Computed values

Calculations on AgInSn (Cm) with PET-OMat-S (machine-learned potential) yield a volume of 24.0 Å³ per atom. Calculations on Sc3RhCo2Ge3 (Amm2) with PBEsol yield a volume of 15.1 Å³ per atom. With PBEsol, we obtain for MgSn2P2 (Cmc21) a volume of 23.9 Å³ per atom. Calculations on Rh4GeSb3 (Pm) with r2SCAN yield a volume of 17.8 Å³ per atom. Calculations on HfTiBiP (P-3m1) with r2SCAN yield a volume of 20.0 Å³ per atom. Calculations on BaPbAl4S8 (P422) (-3% biaxial strain in the (100) plane) with MACE-MPA-0 (machine-learned potential) yield a volume of 24.1 Å³ per atom. Calculations on UCuSn (P63/mmc) with r2SCAN yield a volume of 22.7 Å³ per atom. Calculations on Mg2VPd9 (P4/mmm) with r2SCAN yield a volume of 14.9 Å³ per atom. With r2SCAN+U, we obtain for LiBaCeBr6 (P-31c) a volume of 36.0 Å³ per atom. With r2SCAN+rVV10, we obtain for K4ThO4 (P-42_1c) a volume of 20.2 Å³ per atom. Calculations on CsRb3In2Br6 (C2/m) with r2SCAN+rVV10 yield a volume of 39.7 Å³ per atom. Calculations on CuMnCl6 (C2/m) with r2SCAN+U+rVV10 yield a volume of 23.1 Å³ per atom. Calculations on a chemically disordered alloy of AgAl0.733Sc0.267O2 (R-3m) with r2SCAN yield a volume of 11.7 Å³ per atom. With r2SCAN, we obtain for TaNiRuPt (Pmmm) a volume of 14.1 Å³ per atom. With r2SCAN+U, we obtain for Na3In3CrO8 (R-3m) a volume of 12.6 Å³ per atom. Measurements on Ca2BeSi2O7 (P-421m) find a volume of 11.50 Å³/atom (diffraction). With r2SCAN, we obtain for Ca2BeSi2O7 (P-42_1m) a volume of 11.4 Å³ per atom. With r2SCAN, we obtain for SrAg6Sb2 (P4/mmm) a volume of 22.6 Å³ per atom. Calculations on vacancy-ordered double perovskite rubidium hexabromotellurate (Fm-3m) with PET-MAD-S 1.6+D3(BJ) (machine-learned potential) yield a volume of 34.3 Å³ per atom. With r2SCAN+rVV10, we obtain for Nb2ZrS4Te2 (P-3m1) a volume of 23.0 Å³ per atom. With r2SCAN+rVV10, we obtain for UCl4F (I4/m) a volume of 27.4 Å³ per atom. Calculations on Dy3P2 (P-3m1) with rev-vdW-DF2 yield a volume of 25.1 Å³ per atom. In experiments on unstrained Cu3PS4 (Pmn21), the volume is 17.52 Å³/atom (diffraction). Calculations on Cu3PS4 (copper thiophosphate) (Pmn2_1) ((001)-plane biaxial strain: +1.6%) with r2SCAN yield a volume of 17.5 Å³ per atom. With SevenNet-0 (machine-learned potential), we obtain for ordered Mg0.25Hg0.125Zn0.625Se (P3m1) a volume of 25.3 Å³ per atom. With r2SCAN, we obtain for La2Cu2Al (C2/c) a volume of 22.6 Å³ per atom. Calculations on ordered GaP0.4As0.6 (Imm2) with OFR2 yield a volume of 21.4 Å³ per atom. With r2SCAN, we obtain for ZrInSeS (R3m) a volume of 24.6 Å³ per atom. Calculations on Cs4RbPu3O12 (I4/mmm) with r2SCAN+U yield a volume of 18.3 Å³ per atom. Calculations on KPdF3 (Pm-3m) with r2SCAN yield a volume of 15.5 Å³ per atom. With r2SCAN, we obtain for SrPtAl4 (Cmcm) a volume of 19.8 Å³ per atom. Calculations on ScW2Al4 (I4/mmm) with PBEsol yield a volume of 16.3 Å³ per atom. Calculations on SrW5Ge3 (P2_1/m) with r2SCAN yield a volume of 19.0 Å³ per atom. With r2SCAN, we obtain for BaSrAuZn (F-43m) a volume of 30.6 Å³ per atom.